Calculated properties

| formula | symmetry | case | method | remark | result | observed |
|---|---|---|---|---|---|---|
| SrTaO3 | P4/mbm, no. 127 | - | r2SCAN meta-GGA | - | lightness (L*) 61; CIELAB a* 39; color parameter b* 51; C*ab 64 | - |
| rock salt lithium fluoride | - | - | r²SCAN, Reuss's bound at 300 K | - | bulk modulus 66 GPa | bulk modulus 66.5 GPa (isothermal, static compression) |
| ordered Hf0.75Ti0.25O2 | I-42m, no. 121 | (001)-oriented surface, top layer 2 O, then HfTi, from the bulk band edges | r2SCAN meta-GGA | - | valence band maximum below the vacuum level 8.1 eV | - |
| NaSr3Be3(BO3)3F4 | R3m, no. 160 | - | r2SCAN meta-GGA | - | principal component of the electric field gradient at the boron site 2.77 ×10²¹ V/m²; B quadrupolar asymmetry parameter ηQ 0.01; magnitude of CQ(B) 2.71 MHz; highest ν_NQR(B) 1.36 MHz | - |
| Fr3Ca2Cl7 | I4/mmm | - | r²SCAN+rVV10 shifted to the HSE06 gap | - | long-wavelength limit of the optical refractive index n∞ 1.66; optical permittivity ε_opt 2.77; refractive index at 589 nm 1.68; Δn(λ → ∞) 0.004; double refraction for 589 nm light 0.004; νd 48 | - |
| CH3SiNO | Pnma | on the lattice of CH3GeNO | rVV10 | - | electron band mass 1.01 m_e | - |
| zinc germanium nitride | I-42d, no. 122 | - | N12 | - | reciprocal of the direction-averaged inverse hole effective mass 0.472 m_e; G_VRH 102.8 GPa; polycrystalline Young's modulus (Hill) 259.3 GPa; elastic stiffness c11 265.2 GPa; elastic stiffness c12 132.2 GPa | - |
| monoclinic Dy2O3 | C2/m | C on O's site, site 2a at 0 0 0 | r²SCAN with HSE06 band edges | 4f levels left out | E(4+/3+) - E_VBM 2.20 eV; E_CBM - E(4+/3+) 3.36 eV; E(0/-) - E_VBM 2.90 eV; E_CBM - E(0/-) 2.66 eV; E(-/2-) - E_VBM 3.60 eV; E_CBM - E(-/2-) 1.96 eV | - |
| AgIrF7 | Pnma, no. 62 | - | r2SCAN meta-GGA | - | crystallographic density Dx 4.96 g cm⁻³ | - |
| ordered Cd0.75Zn0.25Se | P-43m, no. 215 | (331)-oriented surface | r2SCAN meta-GGA | - | surface energy per unit area 0.5 J m⁻² | - |
| PbB2SiO6 | R-3, no. 148 | - | r2SCAN meta-GGA | - | min. optical phonon freq. at Γ (imag. as negative) 94.88 1/cm; average ε∞ 3.657; n∞ (orientational average) 1.912; birefringence (ne − no) -0.042 | - |
| YTiHfIr2 | I-4m2, no. 119 | - | PET-OMat-S (machine-learned potential) | - | elastic stiffness c44 23.64 GPa; VRH Poisson's ratio 0.394; longitudinal wave velocity of the polycrystalline aggregate 4.011 km s⁻¹; polycrystalline transverse sound velocity 1.675 km s⁻¹; Debye temperature from elastic constants 205.5 K | - |
| gallium selenide | Fm-3m, no. 225 | - | r²SCAN+D3(BJ) | - | mean atomic volume 20 Å^3/atom | GaSe (P63/mmc): volume 24.13 Å³/atom (diffraction) |
| CrRu4Al3 | P4/mmm, no. 123 | - | r2SCAN meta-GGA | - | Cr 3d PDOS at EF (states/eV/Cr atom) 0.67; Ru 4d PDOS at EF (states/eV/Ru atom) 0.84; Al 3p PDOS at EF (states/eV/Al atom) 0.15 | - |
| IrSbP | P21/c, no. 14 | H in an interstitial position | r²SCAN with HSE06 band edges | - | ZPL (h⁺ capture at q = -1) 0.90 eV; Franck–Condon relaxation energy on hole trapping by the -1 charge state 0.54 eV; mean phonon energy Eph for capture of a hole by the -1 charge state 27 meV; lower bound on the Huang–Rhys factor S for hole capture in charge state -1 19.6; classical energy barrier for hole capture by multiphonon emission at charge -1 0.06 eV | - |
| half-Heusler yttrium platinum bismuthide | - | - | r²SCAN+rVV10 | - | Bi 6p electron count per atom (filled states) 3.6; occupied Bi 6p band centre relative to EF -3.46 eV | - |